| Crystal | Symmetry | Functional | Result | experiment |
|---|---|---|---|---|
| MgNiPdO4 | Imma | r2SCAN+U | Neel temperature 13 K; mean field temperature 27 K; Curie Weiss temperature -2.6 K; magnon bandwidth 16 meV; fastest magnon speed 2.4 km/s; slowest magnon speed 0.80 km/s | - |
| Ba2FeGe2O7 | P-421m | r2SCAN+U | Neel temperature 3.5 K; mean field temperature 8.7 K; Curie Weiss temperature -9.4 K; magnon bandwidth 1.1 meV; fastest magnon speed 0.73 km/s | - |
| Gd2GeBr2 | P-3m1 | r2SCAN+rVV10 | Neel temperature 16 K; mean field temperature 37 K; Curie Weiss temperature -73 K; magnon bandwidth 3.8 meV; fastest magnon speed 2.0 km/s | - |
| VP2O7 | P-1 | r2SCAN+U | Neel temperature 3.0 K; mean field temperature 7.5 K; Curie Weiss temperature 4.0 K | VP2O7 (C2/c): Néel temperature 1.93 K (from the ³¹P NMR relaxation rate, on a polycrystal) |
| La2MnSnO6 | R-3 | r2SCAN+U | Neel temperature 6.0 K; mean field temperature 16 K; Curie Weiss temperature -45 K; magnon bandwidth 3.2 meV; fastest magnon speed 2.0 km/s | - |
| CoVO3 | P-1 | r2SCAN+U | Neel temperature 110 K; mean field temperature 183 K; Curie Weiss temperature -0.84 K; magnon bandwidth 107 meV; fastest magnon speed 8.3 km/s; slowest magnon speed 4.1 km/s | Néel temperature 142 K (triclinic distorted ilmenite), Curie-Weiss temperature -22 K (triclinic distorted ilmenite, dc susceptibility) |
| MgFe2PdO6 | R3 | r2SCAN+U | Neel temperature 90 K; mean field temperature 113 K; Curie Weiss temperature -41 K; magnon bandwidth 15 meV; fastest magnon speed 4.8 km/s; slowest magnon speed 3.5 km/s | - |
| tavorite lithium iron fluorosulphate | P-1 | r2SCAN+U | Neel temperature 15 K; mean field temperature 45 K; Curie Weiss temperature -45 K; magnon bandwidth 6.2 meV; fastest magnon speed 3.0 km/s; slowest magnon speed 0.38 km/s | Néel temperature 25 K (by magnetic susceptibility) |